Compound  Space group  experiment  Functional  Theoretical band gap with spin-orbit coupling [eV]
Ca2PtZn  Amm2, orthorhombic  -  DFT-r2SCAN  0.00
tetragonal mercury oxide  -  HgO (Pnma): band gap 1.9 eV (powder)  DFT-r2SCAN  0.00
Al4Au3CuSr2  P-4m2, tetragonal  -  DFT-r2SCAN  0.00
BaIrGa2  P63/mmc  -  DFT-r2SCAN  0.00